When Hf3N4Ti in R-3m is calculated with r²SCAN, the interband ε2 at 3 eV is 1.4 and the interband ε2 at 5 eV is 3.4.

When Li2Mn3O7 in P-1 is calculated with r2SCAN+U, the E_form is -2.02 eV atom⁻¹.

We ran r²SCAN on Ca5N8Pu3 in R-3m and found that its size of the spin moment per plutonium atom with spin-orbit interaction included is 3.11 μB, its size of the spin moment per nitrogen atom with spin-orbit interaction included is 0.15 μB and its total spin moment M_spin with spin–orbit coupling (SOC) is 9.54 μB per formula unit.

We ran r2SCAN+rVV10 shifted to the HSE06 gap on AgBr6LiNp in P-31c and found that its calculated E_onset − Eg is 0.07 eV, its direct absorption onset at α = 10 μm⁻¹ is 2.83 eV, its coefficient of direct absorption for 589 nm light is 0.00 per μm and its ideal solar conversion efficiency of a 0.5 micron thick PV cell without phonon-assisted absorption is 10.1 %.

When As6Pt4Sr in C2/c is calculated with AMSET without the carriers' screening of phonons (r2SCAN's bands fitted to HSE06's, with spin-orbit coupling), the n-type carrier mobility at 600 K computed with AMSET is 204 cm²/Vs, the n-type PF_max at 600 K calculated with AMSET is 47.3 μW/(cm K²), the n-type Seebeck coefficient S (10¹⁹ cm⁻³, 600 K, AMSET) is -314 uV/K, the zT_max (n-type, 600 K, assumed κ_lat) is 1.32, the electron mobility μe at 600 K along the second-highest-mobility axis (AMSET) is 164 cm²/Vs and the polar optical phonon scattering rate of electrons in the pure crystal at 600 K is 27.0 per ps.

When Be3Mn4Si3O12S in P-43n is calculated with r²SCAN, the elastic stiffness coefficient c33 is 171 GPa, the elastic stiffness coefficient c44 is 54.7 GPa and the elastic stiffness coefficient c66 is 54.7 GPa.

We ran r2SCAN+rVV10 on C6H12N6O10Zn in P-1 and found that its B0 is 25 GPa.

When Mg3O4Zn in C2/m (+0.8% biaxial strain in the (010) plane) is calculated with r²SCAN, the strain energy Es is 1.401 meV/atom and the direction-averaged in-plane stress σip (positive for tension) is 3.100 GPa.

We ran r²SCAN on CuZn5 in Amm2 and found that its spectral width of the hyperbolic regime is 0.00 eV and its avg. Im ε_inter for λ from 800 to 2500 nm is 16.

When B2Pt7Sr3 in R-3m is calculated with r²SCAN, the EFG asymmetry parameter η at the B site is 0.00.

When C6H12O6Re2S2 in P-1 (at 4 GPa) is calculated with TASK (remark: doubtful), the electron effective mass is 3.07 m0.

When GeNi2SbTi2 in I-42d is calculated with r²SCAN, the interband ε2 at 3 eV is 20 and the interband ε2 at 5 eV is 8.8.

When CuAuSe4 in P21/m is calculated with HSE06 + spin-orbit coupling, the intrinsic S(600 K) along the σ_max axis is -412 uV/K, the intrinsic S(900 K) along the σ_max axis is -309 uV/K, the intrinsic Seebeck coefficient along the second most conductive axis at 300 K is 668 uV/K and the intrinsic Seebeck coefficient along the second most conductive axis at 600 K is 376 uV/K.

When Ba2O5Te2 in Pm is calculated with r²SCAN (remark: signs depend on the cell's orientation), the e31 component of the piezoelectric stress tensor is 0.08 C/m², the e32 component of the piezoelectric stress tensor is 0.15 C/m², the e33 component of the piezoelectric stress tensor is 0.19 C/m² and the e35 component of the piezoelectric stress tensor is -0.04 C/m².

We ran r²SCAN on Ir4Sc5Si10 in P4/mbm and found that its ρλ along the worst axis is 45.2 ×10⁻¹⁶ Ω m².

When Ga5Mg in Cmmm is calculated with r²SCAN, the spectral width of the hyperbolic regime is 0.00 eV and the avg. Im ε_inter for λ from 800 to 2500 nm is 111.

When As2Cd in Pna21 (at 300 K) is calculated with r2SCAN+rVV10, the third-order force as a percentage of the second-order force for classical thermal displacements is 19, the 4ph percentage of the scattering rate of heat-carrying modes is 13 and the percentage of lattice thermal conductivity from wave-like tunnelling is 2.

When Ti3C2N in Immm is calculated with r²SCAN, the bulk resistivity at room temperature is 13.0 uOhm cm.

We ran r2SCAN + spin-orbit coupling on AgBaBi in P63/mmc (remark: The undoped crystal's own electrons and holes change the coefficient by 10 μV/K or more up to 10¹⁹ per cm³ at 300 K, up to 10¹⁹ at 600 K and up to 10²⁰ at 900 K, and the second set's often at heavier doping and lower temperature too. Those values, of which some even have their sign reversed, hang on the overlap, and on giving electrons and holes the same relaxation time. r2SCAN can close a real gap) and found that its undoped Seebeck coefficient α at 300 K (scattering rate ∝ DOS) is 26 uV/K, its undoped Seebeck coefficient α at 600 K (scattering rate ∝ DOS) is 37 uV/K and its undoped Seebeck coefficient α at 900 K (scattering rate ∝ DOS) is 46 uV/K.

When Au3Bi4Ce3 in I-43d (at 600 K) is calculated with r2SCAN+rVV10, the phonon thermal conductivity of the isotopically pure crystal is 0.77 W/m-K, the isochoric heat capacity Cv is 1.53 MJ/(m³ K), the anharmonic linewidth/frequency (heat-capacity-weighted, %) is 3.8 and the third-order force as a percentage of the second-order force for classical thermal displacements is 29.

Experiment gives CrDy4Ga12 (Im-3m) a volume of 18.53 Å³/atom (295 K, diffraction). We ran r²SCAN on CrDy4Ga12 in Im-3m and found that its atomic volume is 18.6 Å^3/atom.

When FMoO5V in P1 is calculated with r2SCAN+rVV10, the modulus of rigidity (G) is 46 GPa.

We ran r²SCAN on Zn3Al2S6 in R3 and found that its maximum polar LO phonon wavenumber is 482 cm^-1.

When a 2D form of Hf2S8SnZr in C2/m (2 layers) is calculated with PET-MAD-S 1.6+D3(BJ) (machine-learned potential), the cleaving energy is 0.34 J m⁻².